Computed values

Crystal & Space group & System & Theory & Remark & Result & experiment \\
\hline
V3MnO8 & Cm & - & hybrid DFT (HSE06) & - & largest local magnetic moment (spin contribution) 3.471 μ_B & - \\
Au$_2$Cu$_2$O$_3$ & No. 141 & - & hybrid DFT (HSE06) & doubtful & largest local magnetic moment (spin contribution) 0.703 μ_B & - \\
MnIr$_3$ & No. 139 & - & hybrid DFT (HSE06) & - & largest local magnetic moment (spin contribution) 4.080 μ_B & - \\
FeI3 & R-3 & - & rVV10 & - & largest local magnetic moment (spin contribution) 0.939 μ_B & - \\
Cs$_4$CdNi$_3$F$_{12}$ & No. 166 & - & DFT (r2SCAN) & - & largest local magnetic moment (spin contribution) 1.747 μ_B & - \\
rhombohedral BiFeO3 & R3c & -0.5% uniaxial strain along [0001] & PBEsol+SOC & - & largest local magnetic moment (spin contribution) 3.641 μ_B; maximum magnitude of the site-projected orbital moment 0.025 μ_B & unstrained BiFeO3 (rhombohedrally distorted perovskite, R3c): ordered moment 4.11 μB (single crystal, for Fe) \\
(100) Co$_2$PtNi$_3$Al$_6$ surface & No. 10 & 6.1-Å-thick slab & hybrid DFT (HSE06) & - & largest local magnetic moment (spin contribution) 1.719 μ_B & - \\
Ba6Ni5O15 & R32 & at 9 GPa & DFT (r2SCAN) & - & largest local magnetic moment (spin contribution) 1.605 μ_B & - \\
CoAl$_2$SeO$_8$ & No. 65 & lattice parameters set to CoAl$_2$TeO$_8$ values & HSEsol & - & largest local magnetic moment (spin contribution) 0.852 μ_B & - \\
CuSnO$_2$ & No. 12 & (010) in-plane biaxial strain of -1.5% & rVV10 & - & largest local magnetic moment (spin contribution) 0.518 μ_B; strain energy E$_s$ 2.367 meV atom⁻¹; average in-plane normal stress (+ tensile, − compressive) -1.475 GPa & - \\
PrSCl & No. 129 & - & DFT (r2SCAN) & - & largest local magnetic moment (spin contribution) 1.870 μ_B & - \\
NiCl$_2$ & - & 2D form & DFT (LDA) & - & largest local magnetic moment (spin contribution) 1.355 μ_B & - \\